Table 7. First ionization potential of some elements
Element	IE (kJ/mol)
bismuth	703
polonium	812
astatine	899
radon	1037